First-principles data

formula	space group	case	method	cell volume per atom [A^3/atom]	expt.
3R-molybdenum diselenide	-	ε_[0001] = +1%, uniaxial	r²SCAN+D3(BJ)	20.6	-
Sc8RuV7O32	C2	-	r2SCAN	10.4	-
zinc diphosphide	R3m, rhombohedral	-	LDA	15.0	ZnP2 (P43212): volume = 19.82 Å³/atom (diffraction)
Ce₂CuBr₈	P1, triclinic	-	r²SCAN+rVV10	30.1	-
LiB(OH)4	Pbca	-	r2SCAN	7.6	volume = 7.80 Å³/atom (diffraction)
Nb₃Cu₂Al	P4/mmm, tetragonal	-	PET-OMat-S (machine-learned potential)	15.7	-
Sr₂Ag₂ZrSe₄S	Cm, monoclinic	-	PBEsol	24.0	-
C₁₉H₁₄N₂O₄	P-1, triclinic	-	r²SCAN+rVV10	8.9	-
PaNp₄S₁₀	I4/m, tetragonal	-	r2SCAN	23.0	-
CsNpTe2	R-3m	-	r²SCAN+rVV10	41.1	-
C₁₂H₁₄Cl₂N₂O₈	P-1, triclinic	-	r²SCAN+rVV10	9.8	volume = 10.17 Å³/atom (120 K, diffraction)
Sr₃Ag₄Sn₄	Immm, orthorhombic	-	r2SCAN	27.8	-
Sm2Bi2Ti3O12	I4/mmm	-	r2SCAN	12.4	-
CuRuF₆	P-1, triclinic	-	r²SCAN+U	12.4	-
Ti₃SBr₆Cl	P3m1, trigonal	-	r²SCAN+U+rVV10	26.0	-
Y₅Te₅S₂	C2/m, monoclinic	-	r²SCAN+rVV10	28.9	-
Ga₂AlN₃	Cmc2₁, orthorhombic	-	BEEF-vdW	11.5	-
KVMo₂Se₆	P-62m, hexagonal	-	r2SCAN	25.3	-
Cr2AlB	P63/mmc	+0.8% uniaxial strain along [11-20]	PBEsol	11.2	-
SrMnO₂	Pmmn, orthorhombic	-	r2SCAN	14.1	-
CdIn₃	P6₃/mmc, hexagonal	-	r2SCAN	25.6	-
Sr₄GeN₄	P2₁/c, monoclinic	-	r2SCAN	18.3	-
Fe₂CoGe	C2/m, monoclinic	-	HSE06	12.8	-
BaV₁₀O₁₅	Cmce, orthorhombic	-	r²SCAN+U	10.8	volume = 10.47 Å³/atom (diffraction)
TlSmP₂Se₆	P2₁, monoclinic	-	r²SCAN+rVV10	26.2	-
Fe₂CoSn	Cmcm, orthorhombic	-	r2SCAN	14.1	-
MnAlTe₄	P2/m, monoclinic	-	r²SCAN+rVV10	27.3	-
Cs₃SbH₂	P-1, triclinic	-	r2SCAN	38.4	-
K₄MnNp₃Te₈	R-3m, rhombohedral	-	r²SCAN+rVV10	35.3	-
Sc₂InAlC	P4/mmm, tetragonal	-	LDA	16.1	-
CoAlSi	Pnma	-	r2SCAN	13.3	-
Th₄TiN₅	Pmmn, orthorhombic	-	r2SCAN	15.8	-